Calculated properties

- AlBN<sub>2</sub> in C2/m: HSE06 hybrid DFT calculated minimum direct band gap 4.278 eV
- BaCu<sub>2</sub>O<sub>2</sub> in I-42d: r2SCAN meta-GGA net spin moment 0.0 μ_B/atom
- Zr<sub>8</sub>Au<sub>4</sub>C<sub>3</sub> in R-3m: r2SCAN meta-GGA net spin moment 0.0 μ_B/atom
- WTaSi in Ima2: DFT (PBEsol) density of states within about 0.2 eV of the Fermi energy 0.723 states/eV per atom, unscreened plasma energy averaged over polarisation directions 4.265 eV, orientation-averaged ρλ product 10.99 10⁻¹⁶ Ω m²
- ZrMoGe in Pnma: r2SCAN meta-GGA net spin moment 0.0 μ_B/atom
- K<sub>3</sub>NbS<sub>4</sub> in I-43m: HSE06 hybrid DFT calculated band gap E<sub>g</sub> 3.1 eV
- fluorite-type LaH2 in Fm-3m, +2% biaxial strain in the (001) plane: SevenNet-0 (machine-learned potential) frequency of the lowest Γ-point optical mode (negative values denote imaginary frequencies) 586.1 cm-1
- ScOs<sub>2</sub>Ge in Fm-3m: r2SCAN meta-GGA E<sub>form</sub> -0.2 eV/atom
- hexagonal lanthanum oxysulfide: r²SCAN+rVV10 E<sub>form</sub> -3.5 eV/atom; vs measured: formation enthalpy -1724 kJ/mol, or -3.573 eV/atom (powder, average of compiled experimental values)
- zinc-blende SiGe, -1% biaxial strain in the (001) plane: GFN1-xTB (tight binding) strain energy E<sub>s</sub> 1.705 meV/atom, mean biaxial stress (tension positive) -1.193 GPa
- Cs5LaTe8 in I-4: HSE06 hybrid DFT calculated minimum direct energy gap 1.60 eV
- Ge<sub>3</sub>(BO<sub>3</sub>)N<sub>3</sub> in P6<sub>3</sub>/m: r2SCAN meta-GGA decomposition energy ΔE<sub>d</sub> (compound minus competing phases) 39 meV/atom